Task: estimate the DFT (r2SCAN) result for Sr$_{3}$TaAs$_{3}$O in Pnma, #62.
Answer: calculated smallest valence-to-conduction band separation at the same k-point 1.62 eV

Task: estimate the hybrid DFT (HSE06) result for Ac$_{2}$MnPuS$_{6}$ in R$\bar{3}$, #148.
Answer: calculated smallest valence-to-conduction band separation at the same k-point 1.44 eV

Task: estimate the hybrid DFT (HSE06) result for RbKTeO$_{3}$ in P$\bar{3}$, #147.
Answer: calculated smallest valence-to-conduction band separation at the same k-point 4.93 eV, calculated band gap in the presence of spin-orbit coupling 4.75 eV and calculated lowest direct energy gap with spin–orbit effects 4.93 eV

Q: What does hybrid DFT (HSE06) give for lithium metaborate (LiBO$_{2}$) in R$\bar{3}$c, #167?
A: The calculated smallest valence-to-conduction band separation at the same k-point is 6.35 eV.
When LiBO2 (P21/c) is measured, the optical gap is 7.56 eV (vacuum-UV transmission cutoff).

Task: estimate the DFT (r2SCAN) result for Ac$_{3}$Nb$_{2}$N$_{5}$S$_{2}$ in I4/mmm, #139.
Answer: calculated smallest valence-to-conduction band separation at the same k-point 0.46 eV and calculated band gap in the presence of spin-orbit coupling 0.24 eV

Task: estimate the hybrid DFT (HSE06) result for BiAsO3 in P21/c.
Answer: calculated smallest valence-to-conduction band separation at the same k-point 3.46 eV, calculated band gap in the presence of spin-orbit coupling 3.01 eV and calculated lowest direct energy gap with spin–orbit effects 3.11 eV

Task: estimate the hybrid DFT (HSE06) result for GaTaW$_{8}$Se$_{3}$S$_{15}$ in P$\bar{3}$m1, #164.
Answer: calculated smallest valence-to-conduction band separation at the same k-point 1.91 eV

Task: estimate the hybrid DFT (HSE06) result for C$_{20}$H$_{18}$O in P$\bar{1}$, #2.
Answer: calculated smallest valence-to-conduction band separation at the same k-point 3.35 eV and calculated band gap in the presence of spin-orbit coupling 3.27 eV